Computed values

In experiments on HfN (Fm-3m), the plasma energy is 8.09 eV (film, 295 K, Drude-Lorentz fit to published optical spectra). PBE predicts that rock-salt HfN (space group Fm-3m) (at 4.5 GPa) has a N(E) within ~0.2 eV of EF of 0.306 states/eV per atom, a ⟨vF⟩ of 10.80 10⁵ m/s, a directionally averaged bare plasma frequency of 9.262 eV and a ρ0λ averaged over transport directions of 6.539 10⁻¹⁶ Ω m².
LDA gives TiAl₂ (space group No. 63) a N(E) within ~0.2 eV of EF of 0.709 states/eV per atom.
PW91 predicts that indium monotelluride-II ((111) plane strained biaxially by -3%, remaining dimensions unchanged) has a N(E) within ~0.2 eV of EF of 0.418 states/eV per atom and a ⟨vF⟩ of 10.86 10⁵ m/s.
r2SCAN predicts that Ag₂BC₂ (space group No. 139) has a N(E) within ~0.2 eV of EF of 0.334 states/eV per atom, a directionally averaged bare plasma frequency of 4.812 eV, a ħω_p,ab of 5.847 eV, a c-axis Drude plasma frequency of 1.043 eV, a ρ0λ averaged over transport directions of 12.69 10⁻¹⁶ Ω m² and a basal-plane ρλ of 8.581 10⁻¹⁶ Ω m².